Calculations on fluorite-type CoSi2 [Fm-3m, No. 225] with GFN1-xTB (tight binding) yield a volume of 14 Å³ per atom. As measured, CoSi2 (Fm-3m) has a volume of 12.87 Å³/atom (diffraction).

Calculations on AlSbI [P-3m1] with rev-vdW-DF2 yield a volume of 36 Å³ per atom.

Calculations on FeNi3Cs4O8 [Cm, No. 8] with r2SCAN+U yield a volume of 19 Å³ per atom.

With DFT-PBE, we obtain for α-Mg (+4.5% isotropic strain within the (10-10) plane) a volume of 24 Å³ per atom. Experimentally, unstrained Mg (P63/mmc) has a volume of 23.79 Å³/atom (diffraction).

With r2SCAN+D3, we obtain for La2SbI2 [R-3m, No. 166] a volume of 39 Å³ per atom.

Calculations on SrNbO3F [Cmc21] with DFT-r2SCAN yield a volume of 14 Å³ per atom.

With DFT-PBE, we obtain for alpha-GeTe [R3m, No. 160] (2 GPa) a volume of 27 Å³ per atom. In experiments on GeTe (Fm-3m) at ambient pressure, the volume is 26.81 Å³/atom (diffraction).

With r2SCAN+rVV10, we obtain for In2Hg3Te5Br2 [Imm2, No. 44] a volume of 36 Å³ per atom.

Calculations on Fe2BaS3 [Cmcm, No. 63] with DFT-r2SCAN yield a volume of 23 Å³ per atom. Experiment gives it a volume of 21.70 Å³/atom (diffraction).

Calculations on LiBGeO4 [I-4, No. 82] (-0.8% isotropic strain within the (001) plane) with DFT-PBEsol yield a volume of 10 Å³ per atom. As measured, unstrained LiBGeO4 (I-4) has a volume of 9.99 Å³/atom (diffraction).

Calculations on La2CuTaN4 [P4/mmm] with DFT-r2SCAN yield a volume of 16 Å³ per atom.

Calculations on Ru2PtNi [P-6m2] with DFT (LDA) yield a volume of 13 Å³ per atom.

Calculations on CuHfSbO [P4/nmm, No. 129] with DFT-HSE06 yield a volume of 16 Å³ per atom.

Calculations on NaVN2 [I-42d] with DFT-PBE yield a volume of 14 Å³ per atom.

With DFT-PBEsol, we obtain for NiAs-type RhTe a volume of 19 Å³ per atom. Measurements on RhTe (P63/mmc) find a volume of 19.51 Å³/atom (diffraction).

With r2SCAN+rVV10, we obtain for InSb2S4I [C2/m, No. 12] a volume of 25 Å³ per atom.

With r2SCAN+rVV10, we obtain for SnHfS3 [R-3, No. 148] a volume of 24 Å³ per atom. Measurements on SnHfS3 (Pnma) find a volume of 23.42 Å³/atom (diffraction).

With DFT-PBEsol, we obtain for ScInN2 [P-4m2] (-2% biaxial strain in the (001) plane) a volume of 15 Å³ per atom.

With DFT-PBE, we obtain for D023 Pd3Mn a volume of 15 Å³ per atom. As measured, it has a volume of 14.83 Å³/atom (diffraction).

With DFT-r2SCAN, we obtain for Pb3Cd2 [I4/mmm, No. 139] a volume of 28 Å³ per atom.

With SevenNet-l3i5 (machine-learned potential), we obtain for Ba2N [R-3m] (+1% biaxial strain in the (0001) plane) a volume of 36 Å³ per atom. In experiments on unstrained Ba2N (R-3m), the volume is 35.03 Å³/atom (293 K, diffraction).

With DFT-r2SCAN, we obtain for K2AgSb [Cmcm] a volume of 34 Å³ per atom. Measurements on K2AgSb (C2221) find a volume of 33.97 Å³/atom (diffraction).

With DFT-PBE, we obtain for NbWGe4 [P4/mmm] a volume of 16 Å³ per atom.

Calculations on Ru2UPa [F-43m, No. 216] with DFT-PBE yield a volume of 18 Å³ per atom.

Calculations on Rh2FeO6 [P42/mnm, No. 136] with DFT-r2SCAN yield a volume of 10 Å³ per atom.

Calculations on ZnSe [P63/mmc] with DFT (LDA) yield a volume of 18 Å³ per atom. In experiments on ZnSe (F-43m), the volume is 22.76 Å³/atom (diffraction).

With DFT-PBEsol, we obtain for NiZr2 [I4/mcm, No. 140] a volume of 18 Å³ per atom. Measurements on it find a volume of 18.32 Å³/atom (diffraction).

Calculations on ZnKBN2 [P4/mmm, No. 123] with DFT-HSE06 yield a volume of 22 Å³ per atom.

Calculations on Sc3Ga3Al2O12 [Ia-3d] with DFT-PBEsol yield a volume of 10 Å³ per atom.

With DFT-PBEsol, we obtain for nickeline (NiAs) (2 GPa) a volume of 14 Å³ per atom. Experimentally, NiAs (P63/mmc) at ambient pressure has a volume of 14.07 Å³/atom (diffraction).

Calculations on La3CaC [Pm-3m, No. 221] with DFT-r2SCAN yield a volume of 32 Å³ per atom.

Calculations on W3P2Se6F6 [P321, No. 150] with r2SCAN+rVV10 yield a volume of 21 Å³ per atom.